{"compound": "ReMo11Al8N24", "space_group": "No. 38", "method": "r²SCAN", "net magnetic moment μ [Bohr magnetons per atom]": 0.00}
{"compound": "SrFe3O13P3", "space_group": "No. 11", "method": "r2SCAN+U", "net magnetic moment μ [Bohr magnetons per atom]": 0.25}
{"compound": "EuRhO3", "space_group": "Pnma", "method": "r²SCAN", "net magnetic moment μ [Bohr magnetons per atom]": 1.20}
{"compound": "GaAlFe6", "space_group": "No. 59", "system": "(2,2) superlattice", "method": "TASK", "net magnetic moment μ [Bohr magnetons per atom]": 1.92}
{"compound": "full-Heusler FeCo2Si", "method": "rVV10", "net magnetic moment μ [Bohr magnetons per atom]": 1.34, "measured": "saturation moment per atom = 1.482 μB (powder, 4.2 K, SQUID magnetometry)"}
{"compound": "GaHo3S6", "space_group": "No. 36", "method": "r²SCAN", "remark": "4f moments left out", "net magnetic moment μ [Bohr magnetons per atom]": 0.00}
{"compound": "CdMg2S3", "space_group": "No. 164", "method": "r2SCANh", "net magnetic moment μ [Bohr magnetons per atom]": 0.00}
{"compound": "VNa3K3I8", "space_group": "No. 166", "method": "r2SCAN+U+rVV10", "net magnetic moment μ [Bohr magnetons per atom]": 0.20}